ordered Mg0.2Cd0.8S(210) surface (space group #82); r2SCAN+rVV10; surface ionisation energy: 6.3 eV
PbGaTeO6 (space group #163); r2SCAN; O 2p partial density of states at the Fermi level per eV per O atom: 0.21
Ba7PbLa16Cu4Pt4O40 (space group #1); r2SCAN+U; formation enthalpy: -2.9 eV/atom
Na2Bi2PaSe6 (space group C2/m); HSE06; calculated energy band gap: 2.1 eV
white tin (Sn), uniaxially strained by +0.5% along [001]; LDA; min. optical phonon freq. at Γ (imag. as negative): 48.71 cm⁻¹
Fm-3m Pt(111) on P-31m Ta2N(11-2-1); r2SCAN+rVV10; work per unit area to separate the interface into two free surfaces: 5.36 J m⁻²; d_min (film–substrate): 2.52 Å; contact potential: 1.49 eV
Pnma ZrPtGe (100)/Im-3m W (110) junction, fit 2; r2SCAN+rVV10; work per unit area to separate the interface into two free surfaces: 3.85 J m⁻²; d_min (film–substrate): 2.70 Å; contact potential: -2.15 eV
Co2B (space group #140), uniaxially strained by +0.5% along [110]; SOGGA11; near-Fermi-level density of states (DOS, window half-width ≈ 0.2 eV): 1.157 states/eV per atom; near-E_F spin polarization: -52.08 %; maximum atom-resolved spin moment: 1.029 Bohr magnetons; strain energy per atom: 0.188 meV atom⁻¹; σ_uniaxial (tensile > 0): 1.209 GPa [experiment: unstrained Co2B (I4/mcm): ordered moment = 0.764 μB (for Co, saturation magnetization)]
Ru7Pt (space group #42); HSE06; calculated energy band gap: 0.0 eV
C4H6CoO6 (space group P21/c); r2SCAN+U+rVV10; energy above the convex hull: 152 meV atom⁻¹; crystal density: 2.35 g/cm3
Al3NO7 (space group #160); PBEsol (remark: doubtful); directional harmonic mean hole mass ⟨1/m_h*⟩⁻¹: 3.264 m0
P4_32_12 Y2Ge2O7 (100)/R-3m RbLuSe2 (0001) junction; r2SCAN+rVV10; d_min (film–substrate): 2.72 Å